Crystal  Space group  Functional  Bulk modulus B$_0$ [GPa]  experiment
GaAlTe$_2$  R3m  r2SCAN+rVV10  26  -
Li$_3$GaN$_2$ (lithium gallium nitride)  Ia-3  r2SCAN  108  -
Cs$_3$NaAu$_2$Sb$_2$  Pm  PBEsol  14  -
ScGaO3  P63/mmc  r2SCAN  204  -
MgZr$_2$TiN$_4$  P4$_2$/mmc  r2SCAN  248  -
PdAgSn4  P4/mmm  PET-OMAD-S (machine-learned potential)  70  -
Fe$_4$Al$_{13}$  C2/m  r2SCAN  119  -
Zn$_3$MnS$_4$  P-4m2  r2SCAN  73  -
calcite CaCO3  R-3c  vdW-DF-cx, Reuss's bound, as under hydrostatic pressure  75  bulk modulus = 67 GPa (powder, synchrotron X-ray diffraction to 1.75 GPa)
PtNiS$_4$  C2/m  optB88-vdW  57  -
CaSnO$_3$ (calcium tin oxide)  C2/c  r2SCAN  167  CaSnO3 (Pnma): bulk modulus = 163 GPa
orthorhombic Tl2201  Cmce  r2SCAN  78  -
orthorhombic BaCaMgSb2  Cmc21  r2SCAN+rVV10  38  -
MgNb2O6  C2/m  HSE06  116  -
Cr$_5$B$_4$  Immm  r2SCAN  224  -
Zr$_2$CuGeSi$_3$  Cmcm  r2SCAN  132  -